DFT results

| Compound | Space group | Case | observed | Functional | Remark | Result |
|---|---|---|---|---|---|---|
| RhBrCl$_2$ | C2/m | - | - | r2SCAN+rVV10 | - | heat of formation -0.81 eV atom⁻¹ |
| CaCdCl$_4$ (calcium cadmium chloride) | P2/m | - | - | r2SCAN+rVV10 shifted to the HSE06 gap | - | lowest photon energy with direct absorption coefficient α$_{dir}$ ≥ 1 μm⁻¹ 5.36 eV; calculated excess of the optical onset over the energy gap 0.10 eV; lowest photon energy with direct absorption coefficient α$_{dir}$ ≥ 10 μm⁻¹ 6.15 eV; direct optical absorption coefficient α at λ = 589 nm 0.00 per μm; theoretical maximum power conversion efficiency of a 0.5 μm thick solar cell from direct absorption 0.0 % |
| Rb3Sc2PuS6 | C2/m | - | - | r2SCAN+rVV10 | - | magnetic moment per atom 0.42 μB per atom |
| KCdIrCl$_6$ (potassium cadmium iridium chloride) | P312 | - | - | r2SCAN+rVV10 | - | E above hull 29 meV/atom; cohesive energy per atom 3.29 eV atom⁻¹; ρ 3.80 g/cm³; ΔE$_f$ with SOC -1.328 eV atom⁻¹ |
| Ag$_2$V$_3$TeS$_6$ | Amm2 | - | - | r2SCAN | - | wavelength at the reflectance minimum 400 nm; reflectance at the dip 33 % |
| CdZnSeTe | I2$_1$2$_1$2$_1$ | external pressure of 4 GPa | - | HSE06 | - | min. optical phonon freq. at Γ (imag. as negative) 40.16 1/cm |
| YNbPt$_2$Sn$_2$ intermetallic | Pmn2$_1$ | - | - | r2SCAN+SOC | The undoped crystal's own electrons and holes change the coefficient by 10 μV/K or more up to 10¹⁸ per cm³ at 600 K and up to 10¹⁹ at 900 K, and the second set's often at heavier doping and lower temperature too. Those values, of which some even have their sign reversed, hang on the gap, and on giving electrons and holes the same relaxation time. HSE06 gives these bands a gap of 0.93 eV | intrinsic S at room temperature (DOS scattering model) -326 μV/K; intrinsic S at T = 600 K (DOS scattering model) -96 μV/K; intrinsic S at T = 900 K (DOS scattering model) -48 μV/K |
| RhGa$_3$ intermetallic | P4$_2$/mnm | - | formation enthalpy = -179 kJ/mol (by direct synthesis calorimetry) | SCAN | - | heat of formation -0.46 eV atom⁻¹ |
| TmNiSb | F-43m | - | - | r2SCAN+SOC | The undoped crystal's own electrons and holes change the coefficient by 10 μV/K or more up to 10¹⁹ per cm³ at 600 K and up to 10²⁰ at 900 K, and the second set's often at heavier doping and lower temperature too. Those values hang on the gap, and on giving electrons and holes the same relaxation time. In the DFT code and without spin-orbit coupling, HSE06 gives these bands a gap of 0.41 eV | thermopower S (undoped, T = 300 K) 139 μV/K; thermopower S (undoped, T = 600 K) 62 μV/K; thermopower S (undoped, T = 900 K) 31 μV/K |
| GeBiSe$_3$ | R-3 | - | - | rVV10 | - | min. optical phonon freq. at Γ (imag. as negative) 28.63 1/cm |
| C$_6$H$_{13}$FO$_5$ | P2$_1$ | - | - | r2SCAN+rVV10 | - | carbon 2p occupation number per atom 2.6; band center ε_2p − E$_{VBM}$ of occupied C states -5.17 eV; hydrogen 1s occupation number per atom 0.6; band center ε_1s − E$_{VBM}$ of occupied H states -5.37 eV; oxygen 2p occupation number per atom 4.8; band center ε_2p − E$_{VBM}$ of occupied O states -3.61 eV |
| GaLiNa₂P₂ | Cmce | - | - | r2SCAN | - | V/N 18.9 A^3/atom |